Within r²SCAN, AlIn$_2$Ca$_4$ (R$\bar{3}$m, No. 166) is found to have a 450 nm reflectance of 55 %, a 550 nm reflectance of 61 %, a 633 nm reflectance of 59 % and a 650 nm reflectance of 59 %.

Tm incorporated on the Cd sublattice in InCd$_2$AgS$_4$ (I$\bar{4}$2m, No. 121) was studied in HSE (remark: 4f levels left out), where its donor level (+/0) above E$_v$ equals 1.74 eV and its donor ionization energy (+/0) equals 0.03 eV.

Within r²SCAN, Li$_8$NaNSe$_3$ (Pm$\bar{3}$m, No. 221) is found to have a N 2p orbital occupancy per atom of 5.0, an occupied N 2p band center relative to the valence band maximum of -0.39 eV, a Se 4p orbital occupancy per atom of 5.4 and an occupied Se 4p band center relative to the valence band maximum of -1.95 eV.

Within LDA, D03 GaFe$_3$ (at 4 GPa) is found to have a min. optical phonon freq. at Γ (imag. as negative) of 218.9 cm^-1.

CuHg2GaSe4 (I-42m) (at 300 K) was studied in r2SCAN+rVV10, where its 50% quantile of the κ$_L$-weighted phonon frequency distribution equals 37 cm^-1 and its 90% quantile of the κ$_L$-weighted phonon frequency distribution equals 93 cm^-1.

The (20-1) surface of TaOI2Br (C2/m) was studied in r2SCAN+rVV10, where its γ$_{surf}$ equals 0.14 J/m².

ordered In$_{0.5}$Al$_{0.5}$As$_{0.5}$Sb$_{0.5}$ (P4/mmm, No. 123) (on the lattice of InGaAsSb) was studied in HSE, where its density of states within about 0.2 eV of the Fermi energy equals 0.486 states/eV per atom and its average v$_F$ equals 8.284 10⁵ m/s.

Within r²SCAN, Ga$_3$Ni$_4$Sr$_2$ (Cmce, No. 64) is found to have a heat of formation of -0.25 eV per atom.

F incorporated on the Se sublattice in BeHg$_4$Se$_5$ (I$\bar{4}$, No. 82) (site 8g at 0.08 0.82 0.79) was studied in HSE, where its donor level (+/0) above E$_v$ equals 0.62 eV and its donor ionization energy (+/0) equals 0.00 eV.

Within r²SCAN, Al$_3$CuY$_3$Ge$_2$ (P$\bar{6}$2m, No. 189) is found to have a modulus of rigidity of 56.4 GPa, an E of 140 GPa, a Poisson's ratio of 0.24, a ρ$_{calc}$ of 5.23 g/cm³, a bulk modulus of elasticity of 88.5 GPa and a universal anisotropy of 0.62.

Within r2SCAN with its own U and V, ilmenite TiCoO$_3$ (on the r2SCAN+U structure) is found to have a spin moment per Co atom of 2.65 μ_B. As measured, TiCoO3 (R-3) has an ordered moment of 3.08 μB (ilmenite, for Co, 1.5 K, neutron powder diffraction).

TaTiBa$_2$S$_6$ (R$\bar{3}$m, No. 166) was studied in r²SCAN, where its ⟨V$_{Bader}$⟩(Ba) equals 26.4 Å³, its ⟨V$_{Bader}$⟩(Ti) equals 9.0 Å³, its ⟨V$_{Bader}$⟩(Ta) equals 11.9 Å³ and its ⟨V$_{Bader}$⟩(S) equals 26.5 Å³.

C$_8$O$_{15}$S (P1, No. 1) was studied in r2SCAN+rVV10, where its modulus of rigidity equals 4 GPa and its E equals 10 GPa.

GaY$_4$SbTe$_2$ (P2/m, No. 10) was studied in r2SCAN+rVV10, where its K$_0$ equals 62 GPa.

Al$_4$Sc$_5$La (P4/mmm, No. 123) was studied in PET-OMat-S (machine-learned potential), where its min. optical phonon freq. at Γ (imag. as negative) equals 66.99 cm^-1.

Within r2SCAN+rVV10, C$_{10}$H$_8$BrNO$_2$ (P$\bar{1}$, No. 2) is found to have a shortest H–N bond length of 1.01 angstrom, a shortest H–O bond length of 1.01 angstrom, a shortest C–H bond length of 1.08 angstrom, a shortest C–O bond length of 1.23 angstrom, a C–C nearest-neighbor distance of 1.37 angstrom and a shortest C–N bond length of 1.37 angstrom.